DFT results

Within r2SCAN, orthorhombic Tb2SnS5 (Pbam) is found to have a cell volume per atom of 21.0 A^3/atom. Experimentally, Tb2SnS5 (Pbam) has a volume of 20.64 Å³/atom (293 K, diffraction).
Within r²SCAN shifted to the HSE06 gap, hexagonal Tb3WO6(BO3) (P63) is found to have a n(E ⊥ c) at 589 nm of 2.04 and a refractive index for 589 nm light polarised parallel to the c-axis of 2.08.
Ta6Te5 (Cmcm) was studied in rev-vdW-DF2, where its formation energy from the elements equals -0.23 eV atom⁻¹.
Within r2SCAN, tetragonal KGaSe2 (I-42d) is found to have a minimum optical phonon frequency ω_min at the Γ point (imaginary modes negative) of 49.47 cm^-1.
Within SevenNet-0 (machine-learned potential), tetragonal potassium tetrahydridozincate (I4/mmm) (remark: without LO-TO splitting) is found to have a maximum zone-center phonon frequency (no LO-TO splitting) of 1170 cm^-1.
The (11-22) facet of hexagonal Zr5Sn3Si (P63/mcm) was studied in r2SCAN, where its specific surface energy equals 1.61 J/m^2.
monoclinic BaFe(AsO4)2 (C2) was studied in r²SCAN+U, where its conduction-band density-of-states effective mass equals 9.7 m_0, its N_c at 300 K equals 7.6e+20 cm⁻³, its energy offset of the next same-spin conduction band equals 1.66 eV, its E_CBM(opposite spin) − E_CBM equals 3.27 eV, its hole effective mass equals 4.1 m_0 and its valence band DOS mass equals 4.6 m_0.
Cu3NbSe4(100) covered by BaO2(001) was studied in r²SCAN+rVV10, where its shortest interfacial contact distance equals 1.88 angstrom.
Within r²SCAN+rVV10 and r²SCAN, rhombohedral KPt2Se3 (R-3m) is found to have a frequency ω of the strongest infrared-active mode of 228 cm^-1, an I_IR of the strongest band of 115 km/mol, a total IR intensity of 293 km/mol and a wavenumber of the highest-lying longitudinal polar phonon of 232 cm^-1.
Within r2SCAN, tetragonal Y2Pt9Ge (P4/mmm) is found to have a mean Y Bader volume of 12.1 Å3, a mean Pt Bader volume of 18.0 Å3 and a mean Ge Bader volume of 12.0 Å3.
Within r²SCAN+rVV10, triclinic C16H11AgF2N3O2P (P-1) is found to have a mean Ag Bader volume of 20.6 Å3, a mean C Bader volume of 11.0 Å3, a mean P Bader volume of 3.0 Å3, a mean O Bader volume of 18.8 Å3, a mean N Bader volume of 16.0 Å3 and a mean H Bader volume of 6.3 Å3.
EuPd3B (Pm-3m) was studied in PBEsol, where its net magnetic moment μ equals 0.00 μB per atom.
Within r2SCAN, Ag2AuZn5 (I4/mmm) is found to have a Drude plasma energy ħΩ_p of 8.73 eV, a Fermi velocity v_F (rms) of 14.3 ×10⁵ m/s, a resistivity–mean free path product (ρλ) of 9.49 ×10⁻¹⁶ Ω m², a minimum unscreened plasma frequency of 8.53 eV, a largest principal value of ω_p of 8.83 eV and a best-axis ρλ of 9.25 ×10⁻¹⁶ Ω m².
Within PBEsol, tetragonal strontium thioindate (I422) is found to have a cell volume per atom of 25.2 A^3/atom. As measured, SrIn2S4 (Fddd) has a volume of 25.66 Å³/atom (diffraction).
Within r2SCAN, monoclinic Sc2NiPtSb2 (Pm) is found to have a Ni–Sb nearest-neighbor distance of 2.61 angstrom, a Sc–Ni nearest-neighbor distance of 2.63 angstrom, a Sc–Pt nearest-neighbor distance of 2.70 angstrom and a Pt–Sb nearest-neighbor distance of 2.71 angstrom.
Within r2SCAN, monoclinic Au6ZnSn (C2/m) is found to have an Au–Zn nearest-neighbor distance of 2.65 angstrom and an Au–Sn nearest-neighbor distance of 2.92 angstrom.
Within r2SCAN, rhombohedral Ba3Rh7In2 (R-3m) is found to have a ρλ product along the least favorable axis of 48.0 ×10⁻¹⁶ Ω m².
Within r2SCAN, Sr8Be2GeSi5B4O28 (P1) is found to have a G-modulus of 62 GPa and an E of 157 GPa.
The oxygen self-interstitial in monoclinic Sr3B6O11F2 (P21) was studied in r²SCAN with HSE06 band edges, where its E_CBM - E(+2/+1) equals 7.16 eV, its E(+1/0) - E_VBM equals 1.27 eV, its E_CBM - E(+1/0) equals 5.97 eV, its E(0/−1) - E_VBM equals 2.21 eV and its E_CBM - E(0/−1) equals 5.03 eV.
trigonal CdZn2Sn3N6 (P31m) was studied in r²SCAN+rVV10, where its cell volume per atom equals 12.6 A^3/atom.
monoclinic Cs2TaF7 (C2/c) was studied in r²SCAN with spin–orbit coupling, where its spin splitting of the valence band equals 0.00 meV, its valence-band spin-splitting strength α_v equals 0.00 eV Å, its spin splitting of the conduction band equals 0.00 meV and its conduction band spin splitting parameter α_c equals 0.00 eV Å.
tetragonal Mg4Ga2N (I41/amd) was studied in r2SCAN, where its Mg–N nearest-neighbor distance equals 2.11 angstrom and its d_NN(Ga–Ga) equals 2.72 angstrom.
the interface between crystalline Mo3Nb and a-ZrO2, with 2 O/nm² at the interface was studied in r2SCAN (remark: a learned potential made the glass; this method failed its lab check), where its gate electrode EWF equals 3.904 eV.
Within r²SCAN+rVV10, monoclinic CsReH2Br8 (C2/m) is found to have a Cs 5p orbital occupancy per atom of 6.0, a Cs 5p-band center vs. E_F (occupied states) of -7.38 eV, a Re 5d orbital occupancy per atom of 5.1, a Re 5d-band center vs. E_F (occupied states) of -3.35 eV, a H 1s orbital occupancy per atom of 0.6 and a H 1s-band center vs. E_F (occupied states) of -5.73 eV.